{"compound": "B2 TiNi", "space_group": "Pm3̄m", "method": "LDA", "volume [Å³ per atom]": 12.7, "measured": "TiNi (P21/m): volume = 13.73 Å³/atom (diffraction)"}